r²SCAN+rVV10 run on InHgCuI6 [C2, no. 5] finished: crystal density = 4.69 g/cc, cohesive energy per atom = 2.18 eV per atom
PBE run on delafossite CuLaO2 finished: volume per atom = 18.5 Å3/atom; vs expt.: volume 18.10 Å³/atom (diffraction)
r²SCAN run on LaH2 (lanthanum dihydride) [P-62m, no. 189] finished: volume per atom = 14.0 Å3/atom; vs expt.: LaH2 (Fm-3m): volume 15.09 Å³/atom (diffraction)
r²SCAN run on Cu3Li2KP2 [R-3m, no. 166] finished: volume per atom = 17.5 Å3/atom
GW (G0W0@PBE) run on antifluorite beryllium carbide, -1.6% biaxial strain parallel to (001) finished: calculated minimum direct band gap = 5.229 eV
r²SCAN run on PtKSi [P4/nmm, no. 129] finished: crystal density = 5.97 g/cc, E_hull (compound itself excluded from the hull) = 96 meV atom⁻¹, cohesive energy per atom = 4.23 eV per atom, electronic density of states at the Fermi level N(EF) = 0.30 per eV per atom
r²SCAN+rVV10 run on Rb2KAlCl6 [Fm-3m] finished: E_f = -2.15 eV per atom
r²SCAN+rVV10 run on TaSeF3 [Cc, no. 9] finished: magnetization M = 0.00 μB/atom